Calculated properties

formula & space group & case & observed & theory & bulk modulus B_0 [GPa] \\
\hline
germanium ditelluride & No. 122 & - & - & r2SCAN+rVV10 & 16 \\
cesium copper oxide (CsCuO) & No. 63 & - & - & r2SCAN+rVV10 & 24 \\
intermetallic CoCu2Al & No. 123 & - & - & GGA-PBEsol & 176 \\
orthorhombic TiNiSi & Pnma & - & - & GGA-PBE & 173 \\
B2 PdBe & - & - & - & GGA-PBEsol & 192 \\
L12 YPt3 & - & - & - & PET-OMAD-S (machine-learned potential) & 178 \\
brucite MgH2O2 & No. 164 & - & bulk modulus 42 GPa (quasi-hydrostatic compression) & PBE+D3(BJ) & 56 \\
neodymium platinum copper germanide (NdPtCuGe2) & No. 129 & - & - & GGA-PBE & 111 \\
yttrium cobaltite & No. 62 & - & - & r2SCAN+U & 219 \\
cadmium tin telluride (Cd3SnTe4) & No. 123 & - & - & PET-OMAD-S (machine-learned potential) & 49 \\
LiBO2 & Pna21 & - & - & r²SCAN & 41 \\
indium copper antimonide (InCu2Sb) & No. 187 & - & - & GGA-PBEsol & 92 \\
ordered RuGe0.5Si0.5 & No. 123 & - & - & r²SCAN & 255 \\
intermetallic Y3Pd2PtAl3 & No. 189 & no spin & - & r²SCAN & 105 \\
molybdenum copper boride (Mo4CuB3) & No. 140 & no spin & - & r²SCAN & 298 \\
Lu2ReO5 & I4/m & - & - & r²SCAN & 175 \\